DFT results

formula	space group	system	theory	remark	magnetization M [μB per atom]	expt.
SrCo3P4O14	P21/c	-	r2SCAN+U	-	0.00	-
Cu2GeTeS2	Cm	-	HSE06	-	0.00	-
Zn3Sr2	Cmcm	-	r²SCAN	-	0.00	-
Sn2MnHf	P-3m1	-	r²SCAN	-	0.77	-
PtUSb	P63/mmc	-	PBEsol	-	0.75	-
TiMnCa4O8	Cmmm	-	r2SCAN+U	-	0.00	-
VLa2O5	P21/m	-	r2SCAN+U	the magnetic order is undecided	0.12	-
VSe2	P63mc	at the lattice parameters of TaSe2	r2SCAN+D3(BJ)	-	0.33	-
SiAs2Te4	P42/m	-	r2SCAN+rVV10	-	0.00	-
PuAuCd2O6	C2/m	-	r2SCAN+U	-	0.30	-
MoZrO4	I41/amd	-	r2SCAN+U	-	0.33	-
V4GaAl4	I4/mmm	-	r²SCAN	-	0.00	-
RhNiLaSi2	I-4m2	-	r²SCAN	-	0.18	-
Ga3Y4	R-3	-	r²SCAN	-	0.00	-
GaIn2Ca7	C2/c	-	r²SCAN	-	0.09	-
SnMnCu2S4	Aem2	-	PBEsol	-	0.51	SnMnCu2S4 (I-42m): saturation moment per atom = 0.5875 μB (in a saturating field, 1.4 K, vibrating-sample magnetometry)
NiGa2ZrN4	P31m	-	r²SCAN	-	0.00	-
ZrOTe	P4/nmm	-	r2SCAN+rVV10	-	0.00	-
V3SiB4	Pmmm	-	r²SCAN	-	0.00	-
Y3CoGa3Ge2	P-62m	-	r²SCAN	-	0.00	-
NbCoGa	P-62m	-	r²SCAN	-	0.33	-
BaVNiP2	I-4m2	-1% biaxial strain in the (001) plane	SCAN	-	0.22	-
PdNi7Mg24O32	Pm-3m	-	r2SCAN+U	-	0.00	-
ordered PdSe0.5S0.5	Pmc21	-	r2SCAN+rVV10	-	0.00	-